{"compound": "Sc₃FeSn₃", "space_group": "C2/m, #12", "method": "r2SCAN", "energy above the hull (EAH) [meV atom⁻¹]": 109, "E_coh per atom [eV/atom]": 4.28, "Fermi-level density of states [per eV per atom]": 0.54, "Sommerfeld constant without mass enhancement [mJ/(mol K²)]": 8.89, "calculated density [g/cm3]": 5.89, "formation energy per atom including spin-orbit coupling [eV/atom]": -0.488}
{"compound": "YMg₉Cu₂", "space_group": "I4₁/amd, #141", "method": "r2SCAN", "energy above the hull (EAH) [meV atom⁻¹]": 54, "E_coh per atom [eV/atom]": 2.31, "Fermi-level density of states [per eV per atom]": 0.36, "Sommerfeld constant without mass enhancement [mJ/(mol K²)]": 10.2, "calculated density [g/cm3]": 2.87}
{"compound": "LuNi2Si2", "space_group": "I4/mmm", "system": "-2% uniaxial strain along [100]", "method": "PBEsol+DMFT", "Sommerfeld parameter γ [mJ/(mol K²)]": 8.210}
{"compound": "TaNiPd", "space_group": "Cmcm", "method": "r2SCAN", "energy above the hull (EAH) [meV atom⁻¹]": 34, "E_coh per atom [eV/atom]": 5.93, "Fermi-level density of states [per eV per atom]": 0.61, "Sommerfeld constant without mass enhancement [mJ/(mol K²)]": 4.29, "calculated density [g/cm3]": 13.56, "formation energy per atom including spin-orbit coupling [eV/atom]": -0.356}
{"compound": "SrEuCu₂Sn₄", "space_group": "Amm2, #38", "method": "r2SCAN", "energy above the hull (EAH) [meV atom⁻¹]": 0.0, "E_coh per atom [eV/atom]": 3.58, "Fermi-level density of states [per eV per atom]": 0.36, "Sommerfeld constant without mass enhancement [mJ/(mol K²)]": 6.88, "calculated density [g/cm3]": 7.01, "formation energy per atom including spin-orbit coupling [eV/atom]": -0.477}
{"compound": "SrIr2", "space_group": "P63/mmc", "measured": "SrIr2 (Fd-3m): Sommerfeld coefficient = 15.51 mJ/(mol K²) (by heat capacity, on a polycrystal)", "method": "r2SCAN", "energy above the hull (EAH) [meV atom⁻¹]": 56, "E_coh per atom [eV/atom]": 5.67, "Fermi-level density of states [per eV per atom]": 0.74, "Sommerfeld constant without mass enhancement [mJ/(mol K²)]": 5.25, "calculated density [g/cm3]": 13.79, "formation energy per atom including spin-orbit coupling [eV/atom]": -0.327}
{"compound": "ScInTe2", "space_group": "R-3m", "method": "PET-OMAD-S (machine-learned potential)", "lowest optical phonon frequency at Γ (imaginary shown as negative) [cm-1]": 63.59, "average linear thermal expansion coefficient at 300 K [10⁻⁶/K]": 20.64, "CTE perpendicular to c at 300 K [10⁻⁶/K]": 1.474, "α_c at 300 K [10⁻⁶/K]": 58.97, "Grüneisen γ(300 K)": 1.577, "heat capacity C_p at 300 K [J/(mol K)]": 100.12}
{"compound": "SrCoGe₃", "space_group": "Cmmm, #65", "method": "r2SCAN", "energy above the hull (EAH) [meV atom⁻¹]": 89, "E_coh per atom [eV/atom]": 3.93, "Fermi-level density of states [per eV per atom]": 0.47, "Sommerfeld constant without mass enhancement [mJ/(mol K²)]": 5.60, "calculated density [g/cm3]": 6.11}
{"compound": "CuAmSe₂", "space_group": "P3m1, #156", "method": "r2SCAN", "energy above the hull (EAH) [meV atom⁻¹]": 50, "E_coh per atom [eV/atom]": 3.99, "Fermi-level density of states [per eV per atom]": 0.72, "Sommerfeld constant without mass enhancement [mJ/(mol K²)]": 6.76, "calculated density [g/cm3]": 8.04, "formation energy per atom including spin-orbit coupling [eV/atom]": -1.210}
{"compound": "Ta2Nb2Pd", "space_group": "I4/mmm", "method": "r2SCAN", "energy above the hull (EAH) [meV atom⁻¹]": 70, "E_coh per atom [eV/atom]": 6.68, "Fermi-level density of states [per eV per atom]": 0.79, "Sommerfeld constant without mass enhancement [mJ/(mol K²)]": 9.30, "calculated density [g/cm3]": 12.51, "formation energy per atom including spin-orbit coupling [eV/atom]": -0.105}
{"compound": "Hf2Co2In", "space_group": "P4/mbm", "method": "r2SCAN", "energy above the hull (EAH) [meV atom⁻¹]": 37, "E_coh per atom [eV/atom]": 5.24, "Fermi-level density of states [per eV per atom]": 0.66, "Sommerfeld constant without mass enhancement [mJ/(mol K²)]": 7.75, "calculated density [g/cm3]": 11.53, "formation energy per atom including spin-orbit coupling [eV/atom]": -0.334}
{"compound": "half-Heusler ScPtSb", "space_group": "F4̄3m, #216", "method": "PBEsol", "average linear thermal expansion coefficient at 300 K [10⁻⁶/K]": 8.590, "Grüneisen γ(300 K)": 1.738, "heat capacity C_p at 300 K [J/(mol K)]": 71.67, "absolute entropy at 298.15 K [J/(mol K)]": 103.17}
{"compound": "K₄CdP₂", "space_group": "R3̄m, #166", "method": "PET-OMAD-S (machine-learned potential)", "lowest optical phonon frequency at Γ (imaginary shown as negative) [cm-1]": 47.43, "average linear thermal expansion coefficient at 300 K [10⁻⁶/K]": 31.31, "CTE perpendicular to c at 300 K [10⁻⁶/K]": 33.32, "α_c at 300 K [10⁻⁶/K]": 27.31, "Grüneisen γ(300 K)": 1.351, "heat capacity C_p at 300 K [J/(mol K)]": 174.65}
{"compound": "Cr₂Ru₃Ga", "space_group": "P4/mmm, #123", "method": "PBEsol+DMFT", "Sommerfeld parameter γ [mJ/(mol K²)]": 46.074}
{"compound": "CuCdVO4", "space_group": "Cmcm", "method": "r2SCAN", "S_vib(50 K) [J/(mol K)]": 21.0, "S_vib(100 K) [J/(mol K)]": 58.1, "S_vib(200 K) [J/(mol K)]": 123.9, "S_vib(298 K) [J/(mol K)]": 174.3, "S_vib(600 K) [J/(mol K)]": 280.7, "S_vib(1000 K) [J/(mol K)]": 365.4}
{"compound": "Ru3CoAgAl4", "space_group": "Fmm2", "system": "+2.4% biaxial strain in the (001) plane", "method": "PBEsol+DMFT", "Sommerfeld parameter γ [mJ/(mol K²)]": 47.115}